Simulation summary

Crystal, Space group, System, Functional, Result, measured
Ga2MgO4, "R3m, No. 160", -, r²SCAN, calculated direct gap Eg^dir 3.61 eV, -
(CH6N3)(BF4), "R3m, No. 160", -, r²SCAN+rVV10, calculated band gap 6.23 eV, optical gap 6.42 eV (UV transmission cut-off edge)
Al3As2P, "P3m1, No. 156", biaxially strained by +1% in the (10-10) plane, GFN1-xTB (tight binding), mean atomic volume 21.8 Å³/atom, -
Hg9Te, "P21, No. 4", -, PBEsol, density 12.42 g/cm3; DOS at EF 0.27 per eV per atom, -
CaCo2Lu2, "R-3m, No. 166", -, r²SCAN, magnetic moment per atom 0.00 μ_B/atom, -
Cu2K2PTe, "Pmmn, No. 59", -, r²SCAN+rVV10, transparency bandwidth above the lowest plasmon energy 0.33 eV; hyperbolic window width ΔE 0.99 eV; chroma in the L*a*b* color space 21; perceptual lightness L* 46; CIE a* -6; CIE b* -20, -
ordered AlP0.5As0.5, "R3m, No. 160", -, PET-OMAD-S (machine-learned potential), bulk modulus K 76 GPa, -
ordered Si0.5Ge0.25Sn0.25, "P-4m2, No. 115", biaxially strained by +1% in the (001) plane, GFN1-xTB (tight binding), mean atomic volume 25.1 Å³/atom, -
B2SiTa, "R-3m, No. 166", -, PET-MAD-S 1.6 (machine-learned potential), frequency of the lowest Γ-point optical mode (negative values denote imaginary frequencies) 154.7 cm⁻¹, -
ClOV, "Pmmn, No. 59", "isolated sheet, 2 layers thick", PBE+D3(BJ), cleavage energy 0.27 J m⁻², -
Ac2TeI2, R-3m, -, PBE, density 6.04 g/cm3; decomposition energy ΔEd (compound minus competing phases) -5 meV atom⁻¹; cohesive energy 3.93 eV atom⁻¹; DOS at EF 0.43 per eV per atom, -
Fe2O6Re, "P42/mnm, No. 136", -, r²SCAN, density 6.92 g/cm3; decomposition energy ΔEd (compound minus competing phases) 59 meV atom⁻¹; cohesive energy 5.43 eV atom⁻¹, -
rock-salt ZrC, Fm-3m, -1.5% uniaxial strain along [110], r²SCAN, N(E) within ~0.2 eV of EF 0.132 states/eV per atom; Drude plasma energy ħω_p averaged over directions 3.199 eV; ρ × λ (directional average) 32.50 10⁻¹⁶ Ω m²; elastic strain energy 3.808 meV atom⁻¹; axial stress under uniaxial loading (tensile positive) -6.282 GPa, -
SbI3, Cc, -, r²SCAN+rVV10, density 4.94 g/cm3; decomposition energy ΔEd (compound minus competing phases) 41 meV atom⁻¹; cohesive energy 2.11 eV atom⁻¹, "SbI3 (R-3): density 4.92 g/cm³ (290 K), cohesive energy 1.73 eV per atom (heats of formation)"
F4FeMn, "Pm, No. 6", -, r²SCAN+U, density 4.25 g/cm3, -
TlBiS2, R-3m, at 4 GPa, PBEsol, volumetric change -6.946 %, -